r2SCAN gives CuCo₂S₄ (No. 227) (pressurized to 10 GPa) a frequency of the lowest Γ-point optical mode (negative values denote imaginary frequencies) of 151.1 1/cm.
HSE06 predicts that KLiSi₂O₅ (No. 4) has a theoretical direct gap Eg^dir of 6.46 eV.
r2SCAN+U+rVV10 predicts that NbMoCl₆ (No. 1) has a ρ of 3.55 g/cm^3 and a decomposition energy (negative if stable) of 70 meV per atom.
PBEsol gives BiCuO₂ (No. 13) an enthalpy of formation of -0.84 eV atom⁻¹.
r2SCAN predicts that ZnSi₂S₅ (No. 21) has a ρ of 2.77 g/cm^3, a decomposition energy (negative if stable) of 36 meV per atom and a cohesive energy Ec of 3.98 eV atom⁻¹.
PBE predicts that CdSe (No. 194) has a volume per atom of 23.9 Å³/atom. Measurements on CdSe (P63mc) find a volume of 28.05 Å³/atom (diffraction).
PBEsol predicts that BAl2AsSb2 (I-4m2) has a ρ of 4.563 g/cm^3, a ⟨dNN⟩ of 2.406 angstrom, a length of lattice vector a of 4.001 angstrom, a c-axis length of 17.43 angstrom and a ⟨d⟩ from the B site to its 4 NNs of 2.357 angstrom.
the Hubbard-I limit (on PBEsol, with multiplets scaled to measurement) predicts that YbOBr (Pmmn) has a f-ion valence in the Hubbard-I approximation of 3 and a Hubbard-I charge-transfer energy ΔCT (filled bands → f shell) of 3.7 eV.
r2SCAN gives Li17Sr6Ni6 (Fm-3m) a volume per atom of 21.0 Å³/atom.
HSE06 gives InGaN₂ (No. 160) a theoretical band gap Eg of 1.27 eV. Measurements on In0.5Ga0.5N (alloy, wurtzite, P63mc) find a band gap of 1.75 eV (film, 295 K, optical absorption).
PBE predicts that CdZnTe₂ (No. 115) (remark: doubtful) has a static dielectric constant κ of 12.6.
VASP (PBEsol with hybrid band edges) gives GaAs doped to 10^18.1 cm⁻³ with zinc, grown at 1000 °C in 10^−2 bar of hydrogen with the anion chemical potential a fraction 0 of the way from the anion-poor to the anion-rich limit, and subsequently annealed at 500 °C (remark: in holes, at the solubility limit) a log10 of the doping limit per cubic centimeter of 19.62.
r2SCAN+rVV10 gives Cs₂UO₄ (No. 139) a volume per atom of 20.2 Å³/atom.
PBE predicts that ZrNi₂Te (No. 225) has a ρ of 8.51 g/cm^3, a decomposition energy (negative if stable) of 405 meV per atom, a cohesive energy Ec of 4.71 eV atom⁻¹ and a DOS at EF of 0.62 per eV per atom.
PBEsol gives 2H-SiC (No. 186) (-0.8% biaxial strain parallel to (112̄0)) a Hill-averaged shear modulus GH of 186.5 GPa, a Young's modulus E in the Hill approximation of 442.2 GPa, a total energy per atom referenced to zero strain of 2.446 meV per atom, a half-trace of the in-plane stress tensor (compression negative) of -4.519 GPa and a νH of 0.186. In experiments on unstrained SiC (phase not stated), the Young's modulus is 410 GPa (ceramic, sintered). In experiments on unstrained SiC (α, P63mc), the shear modulus is 191 GPa (polycrystal, dynamic resonance) and the Poisson's ratio is 0.168.
PBE gives rock salt LiCl a me* of 0.47 m₀.